Formula, Symmetry, System, measured, Theory, Remark, top zone-centre optical mode [cm-1]
tetragonal Pd5Ti3, "P4/mmm, tetragonal", -, -, MACE-MPA-0 (machine-learned potential), without LO-TO splitting, 227
tetragonal Mg5Pd, "P4/mmm, tetragonal", -, -, HSE06 hybrid DFT, without LO-TO splitting, 271
monoclinic SbF5 (antimony pentafluoride), "C2/c, monoclinic", -, -, r²SCAN+rVV10, without LO-TO splitting, 720
pseudowollastonite (calcium metasilicate), "C2/c, monoclinic", -, -, r2SCAN meta-GGA, without LO-TO splitting, 1171
monoclinic Ni2Pt2V, "C2/m, monoclinic", -, -, r2SCAN meta-GGA, without LO-TO splitting, 242
orthorhombic AlAs4B2In, "Pmm2, orthorhombic", -, -, DFT (PBEsol), without LO-TO splitting, 587
cubic FeRuSnTi, "F-43m, cubic", -, -, r2SCAN meta-GGA, without LO-TO splitting, 240
trigonal CuP2ScSe6, "P-31c, trigonal", -, -, MACE-MPA-0+D3(BJ) (machine-learned potential), without LO-TO splitting, 450
tetragonal Ge2LaPdSi, "I4mm, tetragonal", -, -, PET-MAD-S 1.6 (machine-learned potential), without LO-TO splitting, 325
trigonal C6TiV2W3, "P3m1, trigonal", -, -, DFT (PBEsol), without LO-TO splitting, 719
cubic FeGeHfRu, "F-43m, cubic", -, -, DFT (PBEsol), without LO-TO splitting, 250
cubic calcium fluoride, -, starting from the CaF2 prototype, "highest zone-centre phonon 323 cm⁻¹ (fluorite, single crystal, 300 K, Raman spectroscopy)", DFT (PBEsol), without LO-TO splitting, 319
tetragonal Fe2RaSe4, "I4/m, tetragonal", -, -, r²SCAN+rVV10, without LO-TO splitting, 317
orthorhombic ZnIn2O4 (zinc indate), "Imma, orthorhombic", -, -, r2SCAN meta-GGA, without LO-TO splitting, 661
tetragonal MgTiZr2, "P4/mmm, tetragonal", -, -, MACE-MPA-0 (machine-learned potential), without LO-TO splitting, 223
orthorhombic AuTa, "Cmme, orthorhombic", under 5 GPa, -, HSE06 hybrid DFT, without LO-TO splitting, 196